Computed values

Task: estimate the DFT-r2SCAN result for NaAgO2 [P21/c].
Answer: cell volume per atom 12.9 Å^3/atom

Task: estimate the DFT-r2SCAN result for intermetallic Ta5Ga [Cmmm, No. 65].
Answer: cell volume per atom 17.5 Å^3/atom

Q: What does DFT-PBEsol give for gallium phosphate [I-4, No. 82]?
A: The cell volume per atom is 15.1 Å^3/atom.
Measurements on GaPO4 (P3121) find a volume of 12.74 Å³/atom (293 K, diffraction).

Q: What does DFT-r2SCAN give for intermetallic WFePd4 [P4/mmm, No. 123]?
A: The cell volume per atom is 14.6 Å^3/atom.